DFT results

CdBaP (space group C2/m, No. 12) / HSE06 / calculated smallest direct gap 1.12 eV / bandgap calculated with spin–orbit coupling (SOC) 0.87 eV
HfPb<sub>2</sub>O<sub>4</sub> (space group Pbam, No. 55) / HSE06 / calculated smallest direct gap 3.13 eV
ordered Cd<sub>0.5</sub>Zn<sub>0.5</sub>S (space group Pmn2<sub>1</sub>, No. 31) / HSE06 / calculated smallest direct gap 2.58 eV / bandgap calculated with spin–orbit coupling (SOC) 2.58 eV
In<sub>2</sub>Ba<sub>3</sub>O<sub>6</sub> (space group I4/mmm, No. 139) / GW (G0W0@r²SCAN) / calculated smallest direct gap 3.11 eV / spectral weight of the quasiparticle peak at the VBM 0.76 / quasiparticle weight at the conduction band minimum 0.82 / bandgap calculated with spin–orbit coupling (SOC) 2.51 eV / calculated direct gap E<sub>g</sub>,dir with spin-orbit coupling included 3.08 eV; vs observed: band gap = 2.8 eV (tetragonal, powder)
VRb<sub>3</sub>Te<sub>2</sub>Se<sub>2</sub> (space group Fmm2, No. 42) / HSE06 / calculated smallest direct gap 1.70 eV / bandgap calculated with spin–orbit coupling (SOC) 1.60 eV / calculated direct gap E<sub>g</sub>,dir with spin-orbit coupling included 1.60 eV
ordered Ba0.5Ca0.5Fe2O4 (space group P-31m) / r²SCAN+U / calculated smallest direct gap 3.65 eV
Ca<sub>6</sub>AsN<sub>2</sub>Br<sub>3</sub> (space group C2/m, No. 12) / HSE06 / calculated smallest direct gap 2.91 eV / bandgap calculated with spin–orbit coupling (SOC) 2.90 eV
Rb3KU2Te6 (space group C2/m) / r²SCAN+rVV10 / calculated smallest direct gap 0.65 eV